First-principles data

r2SCAN+rVV10 predicts that SnSb2Te4(0001) on TiS2(0001) has a work of separation per unit area of 0.28 J/m^2, a shortest nearest-neighbor distance across the interface of 3.40 Å and an interface dipole of -0.85 eV. r2SCAN + SOC gives AgInZrS4 [Imma] (remark: The undoped crystal's own electrons and holes change the coefficient by 10 μV/K or more up to 10¹⁸ per cm³ at 900 K, and the second set's often at heavier doping and lower temperature too. Those values hang on the gap, and on giving electrons and holes the same relaxation time. r2SCAN usually makes a gap too narrow. HSE06 gives these bands a gap of 1.45 eV) an undoped a-axis Seebeck coefficient at 600 K of 39 uV/K, an undoped a-axis Seebeck coefficient at 900 K of 30 uV/K, a thermopower S (undoped, b direction, 600 K) of -400 uV/K, a thermopower S (undoped, b direction, 900 K) of -254 uV/K, an intrinsic Seebeck coefficient along the c axis at 600 K of -362 uV/K and an intrinsic Seebeck coefficient along the c axis at 900 K of -272 uV/K. r²SCAN gives Mo2AsS2 [No. 11] a V/N of 17.2 Å³/atom. HSE06 + SOC gives conduction electrons in Li2PO2N [No. 36] a Seebeck coefficient S at T = 600 K and doping concentration 1e+18 cm⁻³ of -516 uV/K, a Seebeck coefficient S at T = 600 K and doping concentration 1e+19 cm⁻³ of -320 uV/K, a Seebeck coefficient S at T = 600 K and doping concentration 1e+20 cm⁻³ of -142 uV/K and a Seebeck coefficient S at T = 600 K and doping concentration 1e+21 cm⁻³ of -70 uV/K. r2SCAN+rVV10 gives La6P5S [No. 12] a 5d-projected local density of states at the Fermi level per eV per lanthanum atom of 0.30, a 4f-projected local density of states at the Fermi level per eV per lanthanum atom of 0.035, a 3p-projected local density of states at the Fermi level per eV per phosphorus atom of 0.055 and a 3p-projected local density of states at the Fermi level per eV per sulfur atom of 0.030. r2SCAN+rVV10 predicts that FeNi3(110) on PbS(110) (remark: this method failed a lab check: work of separation) has a work of separation per unit area of 2.09 J/m^2. r²SCAN predicts that La2Mg4RuPt [Amm2] has a ρλ along the worst axis of 46.2 ×10⁻¹⁶ Ω m². PBEsol gives La2Ga2In2O [I4/mmm] a V/N of 23.7 Å³/atom. HSE06 predicts that the XPS O 1s signal of CsH2PO2 [No. 62] has a binding energy with respect to the top of the valence band of 527.39 eV. HSE06 predicts that elpasolite Cs2LiLaCl6 has a calculated electronic band gap of 6.32 eV. rVV10 gives TiSn2S3Se3 [P3m1] (remark: doubtful: the gap is so narrow that the bands may be inverted) an average electron effective mass of 0.53 m0. PBEsol gives PtCu3 [R-3m] (on the lattice of PtNi3) a lowest zone-center optical phonon frequency (negative if imaginary) of 75.24 cm-1. PBEsol gives LaNiSiN [P4/nmm] a calculated electronic band gap of 0.00 eV. HSE06 gives O replacing N neighboring a N-site vacancy (O_N–V_N) in wurtzite AlN [No. 186] a metastable (+3/+2) triple donor level above the valence band of 0.43 eV and a metastable (+3/+2) triple donor level below the conduction band of 5.17 eV. HSE06 gives CrTiF6 [No. 139] a calculated electronic band gap of 1.74 eV. HSE06 gives the H interstitial (H_i) in wurtzite MgTe [No. 186] a (+1/-1) transition level above the valence band of 1.61 eV and a (+1/-1) transition level below the conduction band of 1.76 eV. r²SCAN predicts that La3Co2Ni4 [No. 12] has a calculated electronic band gap of 0.00 eV. r²SCAN predicts that Zr4Bi3 [No. 220] has a Re εr at 633 nm wavelength of 2.4 and an ε″(633 nm) of 16. PBE0 predicts that Al on Si's site next to Hf on Si's site in α-quartz SiO2 [P3221] has a (0/-1) acceptor level above the valence band of 2.01 eV. r²SCAN gives Y3Cu2In [P4/mmm] a density of states at the Fermi level of 0.63 per eV per atom. r²SCAN gives a (110)-oriented surface of K3Au5Pb [No. 74] a work function φ of 2.88 eV. r²SCAN predicts that SrRh3 [No. 166] has a plasma energy of 3.07 eV, a root mean square (RMS) electron velocity on the Fermi surface of 2.58 ×10⁵ m/s, a bulk resistivity × electron mean free path of 15.2 ×10⁻¹⁶ Ω m², a lowest Drude plasma frequency of 1.91 eV, a maximum plasma energy ħω_p of 3.51 eV and a ρλ product along the best axis of 12.1 ×10⁻¹⁶ Ω m². r²SCAN predicts that InGa4PAs4 [No. 160] has a calculated density of 5.152 g/cm3, an average nearest-neighbour interatomic distance of 2.458 Å, a cell parameter a of 4.036 Å, a c lattice constant of 49.66 Å and a ⟨d⟩ from the As site to its 4 NNs of 2.479 Å. r²SCAN predicts that La4RuCu3 [No. 123] has a Re εr at 633 nm wavelength of 0.76 and an ε″(633 nm) of 19. r2SCAN+rVV10 predicts that C12H9BBr6MoN4O2 [No. 2] has an energy above the hull (EAH) of 492 meV atom⁻¹, a cohesive energy per atom of 4.61 eV per atom and a calculated density of 2.69 g/cm3. HSE06 + SOC gives NaAuSe2 [No. 14] an intrinsic charge-carrier density (ni, 900 K) of 2.7e+16 cm⁻³. r²SCAN gives Ba6Cu3N5 [No. 105] a C11 of 96.1 GPa, a C12 of 37.1 GPa, a C13 of 39.7 GPa, a C33 of 71.2 GPa, a C44 of 17.5 GPa and a C66 of 14.7 GPa. r²SCAN predicts that NbPd4In [No. 12] has a C11 of 293 GPa, a C12 of 119 GPa, a C13 of 133 GPa, a C22 of 213 GPa, a C23 of 160 GPa and a C33 of 248 GPa. r²SCAN gives a (103)-oriented surface of Th4NiGe8 [No. 25] (ISPIN = 1) a γ_surf of 1.13 J/m^2. PBEsol gives Ti2VGe6 [No. 21] (remark: without LO-TO splitting) an ω_max(Γ) of 292 cm-1. r²SCAN predicts that huntite-type DyAl3(BO3)4 has a m* of holes parallel to the (001) plane of 30 m0. PBE+D3 predicts that alpha-CsCl [No. 221] has an ion-clamped dielectric constant of 2.83. In the lab, it shows an electronic permittivity of 2.6.